Computed values

ScAuZn4 (P6/mmm) | r²SCAN | interband contribution to ε2 at 0.5 eV 62 | interband contribution to ε2 at 0.75 eV 73 | interband contribution to ε2 at 1 eV 56 | interband contribution to ε2 at 1.25 eV 32 | interband contribution to ε2 at 1.5 eV 26 | interband contribution to ε2 at 2 eV 16
AlB2-type ScB2 (P6/mmm) | r2SCAN+D3 | V/N 9.9 Å³/atom [expt.: volume = 10.08 Å³/atom (diffraction)]
BaAg2SnSe3S (P1) | r2SCAN+rVV10 | elastic tensor component C11 56.5 GPa | elastic tensor component C12 29.0 GPa | elastic tensor component C13 31.2 GPa | elastic tensor component C22 56.1 GPa | elastic tensor component C23 28.9 GPa | elastic tensor component C33 73.7 GPa
BaCoN3 (Cmcm) | r²SCAN | Vzz(Ba) -0.90 ×10²¹ V/m² | ηQ(Ba) 0.43 | modulus of the barium nuclear quadrupole coupling e²Qq/h 5.12 MHz | highest nuclear quadrupole resonance frequency of barium 2.64 MHz | Vzz(Co) -2.05 ×10²¹ V/m² | ηQ(Co) 0.08
SrNiO3 (Pm-3m), Mg substituting for Ni, 1 in 8 | r2SCAN+rVV10 (remark: doubtful) | energy of substitution -2.77 eV
CsI4 (P21/c) | r2SCAN+rVV10 | elastic tensor component C46 -3.8 GPa
CdHgZn5S7 (R3m) | CAM-B3LYP | computed lowest direct bandgap 4.586 eV
Mg3PdAl3Si2 (P-62m) | r²SCAN | average atomic basin volume of magnesium from Bader analysis 6.1 Å³ | average atomic basin volume of palladium from Bader analysis 35.1 Å³ | average atomic basin volume of aluminum from Bader analysis 10.0 Å³ | average atomic basin volume of silicon from Bader analysis 35.3 Å³